First-principles data

r2SCAN gives CdGeN2 [Pna21, No. 33] a volume per atom of 13.1 Å3/atom.
PBEsol predicts that Rb3KI4 [Cmmm, No. 65] (-2% biaxial strain in the (001) plane) has a volume per atom of 46.1 Å3/atom.
r2SCAN gives Zr6CuGa2 [P-62m, No. 189] a volume per atom of 20.2 Å3/atom.
r2SCAN predicts that TiNbC2 [R-3m] has a volume per atom of 10.7 Å3/atom.
r2SCAN+rVV10 gives SrInSnBi [Pmmm, No. 47] a volume per atom of 29.3 Å3/atom.
SOGGA11 gives Cd6S2SeTe3 [P3m1] a volume per atom of 33.7 Å3/atom.
r2SCAN predicts that CsCl-type LaIn [Pm-3m] has a volume per atom of 31.0 Å3/atom.
r2SCAN gives In5Bi [Cmmm, No. 65] a volume per atom of 27.8 Å3/atom.
r2SCAN+rVV10 gives CNS2F5 [P-1, No. 2] a volume per atom of 14.4 Å3/atom. Experiment gives it a volume of 15.72 Å³/atom (diffraction).
r2SCAN predicts that SmCrS3 [Pnma, No. 62] has a volume per atom of 18.7 Å3/atom.
r2SCAN predicts that Ba2ZnGa7 [P-4m2, No. 115] has a volume per atom of 22.1 Å3/atom.
r2SCAN+rVV10 predicts that K2GeSe2S [P-1, No. 2] has a volume per atom of 29.8 Å3/atom.
r2SCAN predicts that Ca2ZnF8 [P-1, No. 2] has a volume per atom of 13.3 Å3/atom.
r2SCAN+rVV10 predicts that DyAcPdTe3 [P21/m] has a volume per atom of 30.1 Å3/atom.
r2SCAN+rVV10 predicts that YGa2S4 [R-3m] has a volume per atom of 22.6 Å3/atom.
r2SCAN+rVV10 predicts that TlCdAsBr6 [P312] has a volume per atom of 33.1 Å3/atom.
r2SCAN predicts that Zr2(PO4)2(SeO4) [Cc, No. 9] has a volume per atom of 15.8 Å3/atom.
vdW-DF2 predicts that Zn4N [Pm-3m, No. 221] has a volume per atom of 16.7 Å3/atom.
r2SCAN predicts that CaY2Te4 [Pnma, No. 62] has a volume per atom of 33.5 Å3/atom.
r2SCAN predicts that GaAlS3 [Cc] has a volume per atom of 22.0 Å3/atom.
HISS gives Cd4SSe3 [Pmn21, No. 31] a volume per atom of 27.6 Å3/atom.
HSE06+D3 gives ZnGaAsS [Pca21] a volume per atom of 20.6 Å3/atom.
r2SCAN gives RbLiPbF6 [P-31c] a volume per atom of 17.6 Å3/atom.
r2SCAN predicts that La2Pd6Ge3 [P-62m] has a volume per atom of 19.4 Å3/atom.
r2SCAN gives Pb3(SeO3)2I2 [C2/c, No. 15] a volume per atom of 22.0 Å3/atom.
r2SCAN+U gives Mg14CoAlO16 [Pmmm, No. 47] a volume per atom of 9.3 Å3/atom.
SevenNet-0 (machine-learned potential) gives Ir3Ga2Al [P4/mmm] (+0.75% biaxial strain in the (001) plane) a volume per atom of 14.2 Å3/atom.
r2SCAN gives Ba4Fe2Hf2O11 [P4/mmm, No. 123] a volume per atom of 14.5 Å3/atom.
LDA predicts that BaYMn4P4 [P4/mmm, No. 123] (remark: doubtful) has a volume per atom of 15.5 Å3/atom.
MACE-MPA-0 (machine-learned potential) gives SbScO3 [R3m] a volume per atom of 15.4 Å3/atom.
PBEsol predicts that CsSnFBr2 [P21/m] (at 6 GPa) has a volume per atom of 24.8 Å3/atom.
r2SCAN+U predicts that PuTaO6 [C2/m, No. 12] has a volume per atom of 14.6 Å3/atom.